First-principles data

According to r²SCAN+rVV10, monoclinic C<sub>6</sub>H<sub>7</sub>N<sub>3</sub>O (space group No. 15) has a nearest neighbours (H–N) of 1.02 Å, a nearest neighbours (C–H) of 1.08 Å, a nearest neighbours (C–O) of 1.24 Å and a nearest neighbours (C–N) of 1.34 Å.
At the r²SCAN with HSE06 band edges level, O<sub>N</sub> in orthorhombic tin(II) oxide carbodiimide (space group No. 56) (in equilibrium with the phases into which the crystal would decompose) shows a formation energy with Fermi level at valence band top (charge +1) of 0.31 eV and a formation energy with Fermi level at valence band top (charge -1) of 3.12 eV.
According to r²SCAN+DMFT at 600 K with a fixed double counting, cubic Sn<sub>2</sub>Co<sub>21</sub>B<sub>6</sub> (space group No. 225) has a magnetic ions' share of the states at the poorer edge of the gap by DMFT, taken as 0 if there is no gap or a wide band sets it of 0.00 % and a mean lasting moment of the Co atoms by DMFT of 0.34 μB.
According to r²SCAN, MgMn3Fe3P4 (space group P-6m2) has a formation energy of -0.44 eV per atom.
According to r²SCAN, tetragonal Be<sub>2</sub>LiK<sub>2</sub>F<sub>7</sub> (space group No. 113) has a mean Bader charge (K) of 0.90 e, a mean Bader charge (Li) of 0.92 e, a mean Bader charge (Be) of 1.78 e and a mean Bader charge (F) of -0.90 e.
According to r²SCAN, Sc5Ru3 (space group P63/mcm) has a mean Bader basin volume (Sc) of 12.0 Å³ and a mean Bader basin volume (Ru) of 30.2 Å³.
At the r²SCAN level, rhombohedral Sn<sub>4</sub>AuNi<sub>2</sub> (space group No. 166) shows a states at the Fermi level of 0.36 per eV per atom.
When Mn2Au (I4/mmm) is measured, the resistivity is 16 μΩ cm (tetragonal I4/mmm, single crystal, in the basal plane, 300 K, four-point resistivity). At the GGA-PBEsol level, Mn2Au (space group I4/mmm) shows a resistivity at 300 K of 17.0 μΩ cm.